Simulation summary

Within r2SCAN with spin–orbit coupling, holes in BiAlTeO<sub>6</sub> (space group P312, no. 149) is found to have a 600 K Seebeck coefficient when doped to 1e+18 carriers per cubic centimeter of 605 uV/K, a 600 K Seebeck coefficient when doped to 1e+19 carriers per cubic centimeter of 408 uV/K, a 600 K Seebeck coefficient when doped to 1e+20 carriers per cubic centimeter of 222 uV/K and a 600 K Seebeck coefficient when doped to 1e+21 carriers per cubic centimeter of 106 uV/K.

Within r2SCAN+rVV10 with HSE06 band edges, a cubic ZnS(110)/rhombohedral Ba<sub>3</sub>W<sub>2</sub>O<sub>9</sub>(11-23) stack is found to have a valence band offset ΔE<sub>v</sub> (positive if lower in Ba<sub>3</sub>W<sub>2</sub>O<sub>9</sub>) of 2.19 eV and a conduction band offset ΔE<sub>c</sub> (positive if lower in Ba<sub>3</sub>W<sub>2</sub>O<sub>9</sub>) of 0.670 eV.

Within r2SCAN, V5MoCr4 (space group P4/mmm) is found to have a cell volume per atom of 13 Å3/atom.

Within HSE06, the In 3d5/2 core level of brownmillerite Sr<sub>2</sub>In<sub>2</sub>O<sub>5</sub> is found to have a BE relative to the VBM of 440.19 eV.

Cs<sub>2</sub>Co<sub>3</sub>S<sub>4</sub> (cesium cobalt sulfide) (space group Ibam, no. 72) (temp. 300 K) was studied in r2SCAN, where its median group velocity of heat-carrying phonons along the direction of highest thermal conductivity equals 1.4 km s⁻¹ and its median heat-carrier lifetime in the most thermally conductive direction equals 7.0 ps.

Tl<sub>3</sub>TeCl (space group C2/m, no. 12) was studied in r2SCAN+rVV10, where its electron eff. mass (10° off the (100) normal) equals 0.27 m0, its b-axis electron effective mass equals 0.40 m0 and its effective mass of electrons at an angle of 10° to the crystallographic c axis equals 0.44 m0.

Within r2SCAN with spin–orbit coupling, electrons in Cu<sub>2</sub>ZnSiSe<sub>3</sub>S (space group Cm, no. 8) is found to have a 900 K Seebeck coefficient when doped to 1e+18 carriers per cubic centimeter of -432 uV/K, a 900 K Seebeck coefficient when doped to 1e+19 carriers per cubic centimeter of -251 uV/K and a 900 K Seebeck coefficient when doped to 1e+20 carriers per cubic centimeter of -140 uV/K.

A sheet of In<sub>2</sub>SeS (space group P6<sub>3</sub>mc, no. 186) (2 layers thick) was studied in PBEsol+D3(BJ), where its E<sub>vac</sub> − E<sub>CBM</sub> equals 4.6 eV.

a spinel MgSc<sub>2</sub>S<sub>4</sub>(110)/cubic SrTiO<sub>3</sub>(110) stack, fit 2 was studied in r2SCAN+rVV10, where its work of separation per unit area equals 1.00 J/m^2, its closest atomic contact across the interface equals 1.86 Å and its interface dipole potential step ΔV equals 0.341 eV.

Within MS2, La2Zr2O7 (space group Fd-3m) is found to have a formation energy of -3.6 eV/atom. Measurements on La2Zr2O7 (Fd-3m) find a formation enthalpy of -3.865 eV/atom (powder, 298 K, high-temperature oxide melt drop solution calorimetry).

Within r2SCAN shifted to the HSE06 gap, Li<sub>2</sub>TiOS<sub>2</sub> (space group P2<sub>1</sub>/c, no. 14) is found to have a lowest photon energy with direct absorption coefficient α<sub>dir</sub> ≥ 1 μm⁻¹ of 3.47 eV, a calculated onset energy in excess of the band gap E<sub>g</sub> of 0.14 eV, a lowest photon energy with direct absorption coefficient α<sub>dir</sub> ≥ 10 μm⁻¹ of 3.62 eV, an absorption coefficient at 589 nm from direct transitions of 0.00 per μm and an ideal PCE at 0.5 μm absorber thickness (direct transitions only) of 1.3 %.

Within r2SCAN, LaMg5 (space group P6/mmm) is found to have an electric field gradient V<sub>zz</sub> at La of -1.84 ×10²¹ V/m², a η of the EFG at La of 0.00, a La quadrupolar coupling constant C<sub>Q</sub> (absolute value) of 9.16 MHz and a maximum lanthanum nuclear quadrupole resonance (NQR) frequency of 1.96 MHz.